{"compound": "Cs₃Cd₂PaO₆", "space_group": "P-3m1", "method": "r²SCAN", "electron mass (in the ab plane) [m_e]": 0.88, "electron mass (along c) [m_e]": 2.0}
{"compound": "LaCuSnS₃", "space_group": "P2₁/m", "system": "+2% biaxial strain in (001), no Poisson relaxation", "method": "vdW-DF-cx", "calculated smallest direct gap [eV]": 1.631}
{"compound": "CuMn5(PO4)6", "space_group": "P1", "method": "r2SCAN+U", "energy above hull [meV/atom]": 72, "density [g/cm³]": 3.58}
{"compound": "Zr₃Co₃GeSi₂", "space_group": "P-62m", "method": "r²SCAN", "shear modulus [GPa]": 93, "Young's modulus [GPa]": 232}
{"compound": "HfTiVInC", "space_group": "Pmmm", "method": "LDA", "remark": "doubtful: it includes the strain energy of another functional's geometry", "energy of mixing from HfTi2InC and HfV2InC in the P4/mmm structure [meV/atom]": -15.36}
{"compound": "Sc₂Co₃Ge₅", "space_group": "Cmc2₁", "method": "r²SCAN", "energy of formation [eV/atom]": -0.42}
{"compound": "FeNi₂Ge₃", "space_group": "Pnma", "method": "r²SCAN", "energy of formation [eV/atom]": -0.14}
{"compound": "CrTi₁₅S₃₂", "space_group": "R-3m", "method": "r2SCANh", "density [g/cm³]": 3.18, "energy above competing phases [meV/atom]": 32}
{"compound": "Ca2Mg2CuP3", "space_group": "P63/mmc", "method": "r²SCAN", "electron Frohlich coupling": 0.681, "electron polaron binding [meV]": 27, "electron polaron mass [m_e]": 0.46}
{"compound": "Cu₃(OH)₂F₄", "space_group": "P2₁/c", "method": "r²SCAN", "magnetisation [T]": 0.10}
{"compound": "Sc3VO4Cl4", "space_group": "Fmm2", "method": "rev-vdW-DF2+U", "net moment [μB/atom]": 0.17}
{"compound": "TaCoSi", "space_group": "Pnma", "method": "HSE06 + SOC", "undoped conductivity over relaxation time (300 K) [×10¹⁸ per Ω m s]": 57, "undoped conductivity over relaxation time (600 K) [×10¹⁸ per Ω m s]": 61, "undoped conductivity over relaxation time (900 K) [×10¹⁸ per Ω m s]": 66}
{"compound": "SrAg3In", "space_group": "Cm", "method": "r²SCAN", "elastic constant (C46) [GPa]": -2.6}
{"compound": "Y₆ZnSe₃S₂", "space_group": "C2/m", "method": "r²SCAN", "unscreened plasma energy of free electrons [eV]": 3.29, "least unscreened plasma energy over polarisations [eV]": 3.04, "lowest plasmon [eV]": 16.79, "plasmonic quality −ε1/ε2 at 633 nm": 0.19, "sunlight absorbed by an opaque piece [%]": 53, "daylight through a 10 nm film [%]": 52}
{"compound": "MgTe9", "space_group": "C2", "system": "temperature: 300", "method": "r2SCAN+rVV10", "lattice thermal conductivity in its best direction at 300 K by the Boltzmann equation in r2SCAN [W/(m K)]": 0.90, "mean lattice thermal conductivity with one isotope of each element at 300 K by the Boltzmann equation in r2SCAN [W/(m K)]": 0.77, "share of the heat-carrying phonons' scattering that is by four-phonon collisions at 300 K by the Boltzmann equation in r2SCAN [%]": 7.3, "free path beyond which half of the heat is carried at 300 K by the Boltzmann equation in r2SCAN [nm]": 14.3, "lattice thermal conductivity along a at 300 K by the Boltzmann equation in r2SCAN [W/(m K)]": 0.88, "lattice thermal conductivity along b at 300 K by the Boltzmann equation in r2SCAN [W/(m K)]": 0.75}
{"compound": "FrCu3TiS4", "space_group": "P21/m", "method": "r²SCAN", "electrons per atom (filled shells, Cu 3d)": 9.7, "band centre from the valence band top (filled shells, Cu 3d) [eV]": -2.18, "electrons per atom (filled shells, Ti 3d)": 2.8, "band centre from the valence band top (filled shells, Ti 3d) [eV]": -2.77, "electrons per atom (filled shells, S 3p)": 4.9, "band centre from the valence band top (filled shells, S 3p) [eV]": -3.44}
{"compound": "Sr₂AuBi₂", "space_group": "C2/m", "method": "r2SCAN+rVV10", "interband ε2 (0.5 eV)": 18, "interband ε2 (0.75 eV)": 22, "interband ε2 (1 eV)": 14, "interband ε2 (1.25 eV)": 15, "interband ε2 (1.5 eV)": 14, "interband ε2 (2 eV)": 15}
{"compound": "TmAgSe2", "space_group": "P2_12_12_1, orthorhombic", "system": "Tm-on-Ag antisite", "method": "DD-RSH-CAM", "remark": "further charges may be stable; 4f levels left out", "transition level above valence band (+2/+1) [eV]": 1.78, "transition level below conduction band (+2/+1) [eV]": 0.51}
{"compound": "breithauptite (NiSb)", "space_group": "P63/mmc", "method": "r2SCAN, with a core hole", "mean Ni 2p3/2 binding energy with a core hole [eV]": 852.67, "range of the Ni 2p3/2 binding energies over the sites [eV]": 0.00}
{"compound": "Ruddlesden-Popper Sr2TiO4", "space_group": "I4/mmm", "system": "interstitial Ti", "method": "DD-RSH-CAM", "transition level above valence band (+4/+3) [eV]": 4.23}
{"compound": "non-crystalline C:H (8 at.% H, density 3.455 g/cm³)", "method": "r2SCAN+rVV10", "remark": "a learned potential made the glass", "Young's modulus [GPa]": 982.790, "mean coordination": 3.903, "mean bond length [Å]": 1.507, "formation energy [eV/atom]": 0.596, "pressure [GPa]": 38.859}
{"compound": "La2O", "space_group": "P4/mmm", "method": "r²SCAN", "bulk modulus [GPa]": 74}
{"compound": "La₃WO₆Cl₃", "space_group": "P6₃/m", "method": "r²SCAN", "calculated least direct gap with spin-orbit coupling [eV]": 3.59, "expt.": "optical gap 3.84 eV (powder, diffuse reflectance)"}
{"compound": "Ag₂MgFeF₇ weberite", "method": "r2SCAN+U", "elastic constant (C44) [GPa]": 33.0, "elastic constant (C55) [GPa]": 27.5, "elastic constant (C66) [GPa]": 24.3}